Computed values

Formula; Space group; Case; experiment; Theory; Remark; Result
Al₂Se₃; Cc, #9; -2% biaxial strain in the (001) plane; unstrained Al2Se3 (Cc): volume 24.63 Å³/atom (diffraction); DFT-HSE06; -; V/N 25 Å3/atom
RhSnF₆; P1̄, #2; -; -; DFT-r2SCAN; -; "main component V_zz of the EFG tensor at Rh -17.3 ×10²¹ V/m²; rhodium electric field gradient (EFG) asymmetry parameter 0.02; main component V_zz of the EFG tensor at Sn -10.4 ×10²¹ V/m²; tin electric field gradient (EFG) asymmetry parameter 0.08"
CuPdO₂; Pmna, #53; -; -; DFT-r2SCAN; -; energy separation to the next valence band of the same spin 0.00 eV
Ni₈As; I4/mmm, #139; -; -; DFT-r2SCAN; -; "saturation magnetic polarisation J_s 0.49 T; Fermi-level spin polarization -55 %"
ZrPtSi₂; Cmcm, #63; -; -; vdW-DF2; doubtful: it includes the strain energy of another functional's geometry; enthalpy of formation -0.5 eV atom⁻¹
Pb₂CuPaS₅; Cmc2₁, #36; -; -; r2SCAN shifted to the HSE06 gap; -; "n (E ∥ a, λ = 589 nm) 3.44; index of refraction for b-polarized light (589 nm) 3.35; refractive index n_c at 589 nm 3.05"
BiNiO₃; R3m, #160; -; BiNiO3 (P-1): ordered moment 1.76 μB (for Ni, 5 K, neutron powder diffraction); optB88-vdW; -; "near-Fermi-level density of states (DOS, window half-width ≈ 0.2 eV) 0.394 states/eV per atom; spin polarisation in the vicinity of the Fermi level -19.66 %; largest local spin magnetic moment μ_spin 0.214 μB"
Ti₈Ru₃Pd; P4/mmm, #123; -; -; PET-OMat-S (machine-learned potential); -; "single-crystal elastic constant C44 69.79 GPa; VRH Poisson's ratio 0.300; polycrystalline longitudinal sound velocity 5.876 km s⁻¹; isotropic aggregate V_S 3.138 km s⁻¹; Θ_D (elastic) 418.5 K"
LiMnIO6; P312; -; -; DFT-r2SCAN; -; "electron effective mass in the ab plane 1.8 m₀; electron m* (∥ c) 9.5 m₀"
FePt₂Zn; P4/mmm, #123; +2.4% biaxial strain in the (001) plane, other dimensions held; -; PBEsol+SOC; -; "near-Fermi-level density of states (DOS, window half-width ≈ 0.2 eV) 0.519 states/eV per atom; largest local spin magnetic moment μ_spin 3.017 μB; largest absolute orbital contribution to an atom's magnetic moment 0.067 μB"
Cu₂CdGeTeS₃; Cm, #8; missing Cu atom, in the growth that favours it most; -; r2SCAN with HSE06 band edges; -; "defect formation energy ΔH_D,q (q = 0, E_F = E_V) 0.63 eV; defect formation energy ΔH_D,q (q = -1, E_F = E_V) 0.68 eV"
hexagonal CdTe; -; +3% biaxial strain in the (11-20) plane; -; DFT-r2SCAN; -; frequency of the lowest Γ-point optical mode (negative values denote imaginary frequencies) 30.85 cm^-1
Ca₂PdGa₁₀; I4/mmm, #139; -; -; DFT-r2SCAN; -; "main component V_zz of the EFG tensor at Ca 1.16 ×10²¹ V/m²; calcium electric field gradient (EFG) asymmetry parameter 0.00; unsigned quadrupole coupling constant (QCC) of Ca 1.14 MHz; highest Ca NQR frequency 0.245 MHz"
LaMg₂PN₄; P3₁21, #152; -; -; r2SCAN+U, at the ground state's structure; -; estimated energy of the trivalent cerium 5d state below the bottom of the conduction band 0.27 eV
InGaZnO4; R3m; Be substituting for In, 1 in 4; -; DFT-PBEsol; -; "unit-cell parameter a 3.269 Å; length of lattice vector c 25.88 Å; mean dopant-site bond length (CN = 6) 2.196 Å; ΔV/V (per-atom volumes) -2.265 %"
Rb₅Br₄Cl; I4/mmm, #139; -; -; r2SCAN+rVV10; -; "E above hull 8 meV per atom; cohesive energy per atom 3.18 eV atom⁻¹; calculated density 3.32 g/cc"